Computed values

According to r2SCAN+rVV10, barium neptunium sulfide (Ba$_{2}$NpS$_{6}$) in P4$_{2}$/nmc, #137 has a μ$_{0M}$ of 0.15 T.
According to r²SCAN, TiCu$_{4}$Zn$_{8}$ intermetallic in I4/mmm, #139 has a mass per unit volume of 7.80 g/cm^3.
According to r2SCAN+rVV10 with HSE06 band edges, N on O's site in VO(PO4) in P4/n (site 2c at 0.25 0.25 0.75, in the growth that favours it most) has a formation energy in the +2 charge state with the Fermi level at the valence band maximum of 1.79 eV, a formation energy in the 0 charge state with the Fermi level at the valence band maximum of 4.26 eV and a formation energy in the -1 charge state with the Fermi level at the valence band maximum of 5.47 eV.
According to r²SCAN, a (101)-oriented surface of copper iron sulfide (Cu$_{3}$FeS$_{4}$) in I-42m, #121 (terminated by half a plane of Cu over S, Cu, S and Fe) has a displacement of surface copper atoms away from the middle of the slab of -1.48 Å.
According to r²SCAN, BaRh$_{2}$Ge$_{4}$S$_{6}$ in Pbca, #61 (at a temperature of 300 K) has a phonon frequency at 50% of cumulative κ$_{lat}$ (grain size 100 nm) of 62 1/cm and a phonon frequency at 90% of cumulative κ$_{lat}$ (grain size 100 nm) of 121 1/cm.
At the r²SCAN level, Sr$_{3}$AgSn$_{2}$ intermetallic in Pnma, #62 shows a ρλ along the worst axis of 87.2 ×10⁻¹⁶ Ω m².
At the HSE06 level, C$_{5}$H$_{9}$ON in P2$_{1}$/c, #14 shows a calculated band gap of 6.03 eV.
At the r2SCAN+rVV10 level, barium copper silver antimonide (BaCuAgSb$_{2}$) in P4/nmm, #129 shows a bare intraband plasma frequency ħω_p of 4.20 eV, a minimum unscreened ħω_p over polarizations of 2.47 eV, a first (lowest) plasmon energy of 11.98 eV, a solar-weighted absorptance of an optically thick sample of 51 %, a daylight transmission at 10 nm thickness of 36 % and a width of the hyperbolic region of 0.12 eV.
At the r2SCAN with HSE06 band edges level, manganese on the arsenic site (MnAs) in orthorhombic arsenic(V) oxide (crystallographic site 4a located at 0.12, 0.03, 0.28) shows a transition level ε(0/1−) measured from the VBM of 2.94 eV and a transition level ε(0/1−) measured down from the CBM of 0.83 eV.
At the r2SCAN+rVV10 level, cesium cadmium chloride (Cs$_{4}$CdCl$_{6}$) in R-3c, #167 shows a valence-band separation E$_{v1}$ − E$_{v2}$ of 0.00 eV.
According to r2SCANh, RbPt2Se2S in C2/m (remark: doubtful: it includes the strain energy of another functional's geometry) has a mixing energy relative to RbPt$_{2}$Se$_{3}$ and RbPt$_{2}$S$_{3}$ in the R-3m structure of 2.044 meV/atom.
At the r2SCAN+U level, tetragonal calcium manganate shows a Mn 3d orbital occupancy per atom of 4.8, a band center ε_3d − E$_{VBM}$ of occupied Mn states of -4.07 eV, an O 2p orbital occupancy per atom of 5.1 and a band center ε_2p − E$_{VBM}$ of occupied O states of -2.46 eV.
At the r2SCAN+D3(BJ) level, Na2Ga2S3Se in P3m1 (at 3 GPa) shows a unit-cell parameter a of 3.546 Å, a lattice constant c of 16.28 Å, a mass per unit volume of 3.379 g/cm^3, an average nearest-neighbor distance of 2.453 Å and an average Na-site bond length (4 nearest neighbors) of 2.692 Å.
At the r2SCAN+SOC level, MgNbPt2 in Cmmm shows a calculated band gap of 0.00 eV.
According to r2SCAN+D4, C$_{6}$H$_{8}$Cl$_{6}$Cu$_{2}$N$_{4}$ in P-1, #2 ((001)-plane biaxial strain: -0.8%) (remark: not the ground state) has a net spin moment of 0.08 μ_B/atom.
According to r²SCAN, CaLaPtAg intermetallic in Amm2, #38 has an average Bader volume per Ca atom of 14.9 Å³, an average Bader volume per La atom of 23.6 Å³, an average Bader volume per Pt atom of 33.2 Å³ and an average Bader volume per Ag atom of 31.2 Å³.
At the r2SCAN+U level, magnesium niobium vanadium oxide (MgNb$_{2}$V$_{2}$O$_{8}$) in C2, #5 shows an energy above hull (E$_{hull}$) of 72 meV/atom and a mass per unit volume of 4.38 g/cm^3.
At the r²SCAN level, CaCu$_{4}$In$_{8}$ intermetallic in I4/mmm, #139 shows a Ca 3d partial density of states at the Fermi level per eV per Ca atom of 0.26, a Cu 3d partial density of states at the Fermi level per eV per Cu atom of 0.088, an In 5s partial density of states at the Fermi level per eV per In atom of 0.12 and an In 5p partial density of states at the Fermi level per eV per In atom of 0.25.
According to r2SCAN+rVV10, barium cadmium antimonide (Ba$_{2}$Cd$_{2}$Sb$_{3}$) in C2/m, #12 has a shear modulus of 23.6 GPa, a tensile modulus of 59.0 GPa, a Poisson's ratio (μ) of 0.25, a mass per unit volume of 6.07 g/cm^3, a modulus of hydrostatic compression of 38.8 GPa and an A$_{U}$ of 0.39.
According to r²SCAN, WMoRh$_{6}$ intermetallic in P-6m2, #187 has a mean net atomic charge of W from Bader analysis of 1.11 e, a mean net atomic charge of Mo from Bader analysis of 1.04 e and a mean net atomic charge of Rh from Bader analysis of -0.36 e.
At the r²SCAN level, Ta2AgAl3 in P63/mmc shows a g(E$_{F}$) of 0.19 per eV per atom.
According to r²SCAN, barium bismuth scandium oxide (Ba$_{4}$Bi$_{3}$ScO$_{12}$) in Im-3m, #229 has a λ at the reflectance dip of 410 nm and a reflectance at the dip minimum of 12 %.
At the r²SCAN level, iron germanide (FeGe) in C2/m, #12 shows a shear modulus of 67.1 GPa, a tensile modulus of 167 GPa, a Poisson's ratio (μ) of 0.25, a mass per unit volume of 7.52 g/cm^3, a modulus of hydrostatic compression of 108 GPa and an A$_{U}$ of 0.26. Experimentally, FeGe (cubic B20, P213) has a bulk modulus of 130 GPa (295 K, high-pressure synchrotron powder diffraction).
According to AM05, AgNbMoAl intermetallic in P4mm, #99 has a density of states within about 0.2 eV of the Fermi energy of 0.819 states/eV per atom and a Fermi velocity averaged over the Fermi surface of 3.086 10⁵ m/s.
At the r2SCAN+rVV10 level, SnSeS in Pmn2$_{1}$, #31 shows a band center ε_3p − E$_{VBM}$ of occupied S states of -2.22 eV.
According to r²SCAN, Cu$_{3}$Ag intermetallic in Pmma, #51 has an a-axis resistivity at room temperature of 2.3 micro-ohm cm, a b-axis resistivity at room temperature of 2.2 micro-ohm cm and a resistivity ρ$_{c}$ at room temperature of 2.5 micro-ohm cm.
At the MACE-MPA-0 (machine-learned potential) level, sodium lithium zinc oxide (NaLiZnO$_{2}$) in P3m1, #156 (uniaxial strain ∥ [0001]: -2.4%) shows an elastic strain energy of 2.187 meV/atom and a uniaxial stress (tension positive) of -2.578 GPa.
According to r²SCAN, ScRhPtSn intermetallic in F-43m, #216 has an Im ε$_{inter}$ at ħω = 3 eV of 13 and an Im ε$_{inter}$ at ħω = 5 eV of 14.
According to G0W0 with the Bethe-Salpeter equation (from r2SCAN), BaAl2SiS6 in P1 has a lowest direct exciton energy (G0W0+BSE) of 4.47 eV and a calculated exciton binding energy included in the optical gap of 0.31 eV.
According to rVV10, bismuth aluminum sulfide (Bi$_{3}$AlS$_{6}$) in R3m, #160 has a lowest optical phonon frequency at Γ (imaginary shown as negative) of 18.64 1/cm.
According to r2SCAN+rVV10, C$_{20}$H$_{14}$N$_{4}$ in P-1, #2 has an E$_{f}$ of 0.05 eV per atom.
At the GW (G0W0 from r2SCAN) level, Zn$_{4}$SeS$_{3}$ in P3m1, #156 (start: r²SCAN) shows a calculated band gap of 3.20 eV.